DFT results

r2SCAN gives YPd3 (space group No. 194) a ΔE_f of -0.86 eV atom⁻¹. Measurements on YPd3 (Pm-3m) find a formation enthalpy of -316 kJ/mol (by direct synthesis calorimetry).
r2SCAN gives KBiP4O12 (space group P21) a m_h* along b of 3.2 m_e, a hole effective mass at 10° from the normal to the ab plane of 4.2 m_e and a hole mass 10° off the a-axis of 15 m_e.